1. V9CoAl2 (P-3c1): DFT (r2SCAN) volume 13.2 Å³ per atom
2. Ca2O8Pd3 (C2/m, No. 12): DFT (r2SCAN) volume 12.7 Å³ per atom
3. CoCuIrTa (F-43m, No. 216): DFT (r2SCAN) volume 13.5 Å³ per atom
4. Al4Ir6TaV (I4/mmm, No. 139): HISS volume 13.6 Å³ per atom
5. CuHfMoZr (F-43m, No. 216): optB88-vdW volume 17.8 Å³ per atom
6. Au2CrPd3 (Cmmm, No. 65): DFT (r2SCAN) volume 15.7 Å³ per atom
7. TiCu2Si (P4/mmm): OFR2 volume 12.9 Å³ per atom
8. Be3O5Zn2 (R3m, No. 160): r2SCAN+rVV10 volume 8.6 Å³ per atom
9. Hf2NbMo3 (R-3m), +1% biaxial strain in the (0001) plane: DFT (r2SCAN) volume 18.6 Å³ per atom
10. CuIrMgZn (Pmmm, No. 47): SevenNet-l3i5 (machine-learned potential) (remark: doubtful: it relaxed to a cell whose proportions differ from the given one's by over 8%) volume 14.4 Å³ per atom
11. AlLi2Pd (F-43m, No. 216): DFT (r2SCAN) volume 13.9 Å³ per atom [measured: volume 13.72 Å³/atom (diffraction)]
12. La3Y2Si5 (P63/mmc): DFT (r2SCAN) volume 28.1 Å³ per atom
13. ordered Mg0.25Zn0.75S (P3m1, No. 156): DFT (PBEsol) volume 20.0 Å³ per atom
14. SrHo2O4 (Pnma): DFT (r2SCAN) volume 14.4 Å³ per atom
15. Pt5Ag3 (C2/m): DFT (r2SCAN) volume 15.9 Å³ per atom
16. AcCa2Se4Tl (P2/m, No. 10): r2SCAN+rVV10 volume 29.3 Å³ per atom